La2Ir5Ga2 (R-3m, no. 166), (10-11) facet; r2SCAN meta-GGA; γ_surf 1.7 J m⁻²
InRhTiO5 (P-1); r2SCAN meta-GGA; total magnetic moment per atom 0.0 μ_B/atom
Ba3CoSn2O9 (P-3m1, no. 164); r²SCAN+SOC; m_orb(Co) for M ∥ a 0.056 μB
SiTe2 (R3); r²SCAN+rVV10; crystal density 4.28 g/cm^3; ΔE vs. competing phases 45 meV/atom; E_coh 3.31 eV/atom [expt.: SiTe2 (CdI2 type, P-3m1): density 4.39 g/cm³ (pycnometry)]
RbTlMoS4 (Cmcm); r²SCAN+rVV10; Rb-site Vzz -0.72 ×10²¹ V/m²; EFG asymmetry parameter η at the Rb site 0.70; absolute value of eQV_zz/h at the rubidium nucleus 2.31 MHz; highest nuclear quadrupole resonance frequency of rubidium 1.25 MHz; Tl-site Vzz -8.62 ×10²¹ V/m²; EFG asymmetry parameter η at the Tl site 0.35
Li2CdSiO4 (Pmn2_1, no. 31), at 300 K; r2SCAN meta-GGA; third-order anharmonic force in classically sampled thermal configurations as a percent of the harmonic force 17; four-phonon scattering as a percentage of all scattering of heat-carrying phonons 6; off-diagonal contribution to lattice thermal conductivity in percent 4
amorphous Ge23In18S59; r2SCAN meta-GGA (remark: a learned potential made the glass); zero-frequency dielectric constant 15.141
NaAlSe2 (R-3m, no. 166); DFT (PBEsol); atomic volume 21 A^3/atom [expt.: NaAlSe2 (C2/c): volume 24.88 Å³/atom (diffraction)]